Calculated properties

Crystal  Space group  System  Method  Remark  Atomic volume [Å^3/atom]  lab value
SnHgN2  I-42d  -  DFT-r2SCAN  -  16.2  -
K3SiBr7  P4/mbm  -  DFT-PBEsol  -  31.9  -
CaPdCuGe2  I-4m2  -  DFT-r2SCAN  -  18.1  -
Co7Na4O14  P-6  -  r2SCAN+U  -  10.5  -
Ga3La2  Cmce  -  DFT-r2SCAN  -  24.5  -
SrO3  Aea2  -  MACE-MPA-0+D3(BJ) (machine-learned potential)  doubtful: it relaxed to a cell whose proportions differ from the given one's by over 8%  14.5  -
WZr3  Immm  -  DFT-r2SCAN  -  21.2  -
AcCaRbCl6  P-31c  -  r2SCAN+rVV10  -  34.7  -
Sn3CdAs2  P3m1  -  r2SCAN+rVV10  -  30.5  -
In5AuY3  P-62m  -  MACE-MPA-0 (machine-learned potential)  -  25.1  -
NiBa4  Fdd2  +1% isotropic strain within the (001) plane  PET-OMat-S (machine-learned potential)  -  52.1  -
ZnCo2Mn  Fm-3m  -  DFT-PBEsol  -  11.0  -
dhcp Pd  P6_3/mmc  +1.6% axial strain in the [11-20] direction  MACE-MPA-0 (machine-learned potential)  -  15.6  unstrained Pd (Fm-3m): volume 14.75 Å³/atom (diffraction)
Pd3InCu2  P-3m1  -  DFT-HSE06  -  15.3  -
GaZnNb4C2  P-6m2  -  DFT-r2SCAN  -  14.5  -
BiAgBa2O6  C2/m  -  DFT-r2SCAN  -  15.7  -